Computed values

compound; symmetry; case; method; computed energy band gap [eV]; measured
Rb3Sc2CrTe6; C2/m; -; HSE06 hybrid DFT; 1.15; -
spinel manganese(II) chromite; -; -; HSE06 hybrid DFT; 3.92; band gap 2.5 eV (single crystal, 10 K, optical conductivity onset from reflectivity)
PtF3 (platinum trifluoride); R-3, rhombohedral; -; HSE06 hybrid DFT; 2.45; -
Mg3Al2SiO8; Cm, monoclinic; +1% biaxial strain in the (010) plane, other dimensions held; HSE06 hybrid DFT; 5.20; -
ordered Pd3Se0.5S0.5; Amm2, orthorhombic; 1 + 1 superlattice; HSE06 hybrid DFT; 0.00; -
MgAu2Ga; P63/mmc; +0.5% biaxial strain in the (11-20) plane; WC; 0.00; -
Ca2CuO3 (dicalcium cuprate); Immm, orthorhombic; -2% biaxial strain in the (100) plane; MS0; 0.00; unstrained Ca2CuO3 (Immm): band gap 1.7 eV (electron spectroscopy)
Zn2CdAl3Bi3Te3; Cm, monoclinic; -; r2SCAN meta-GGA; 0.61; -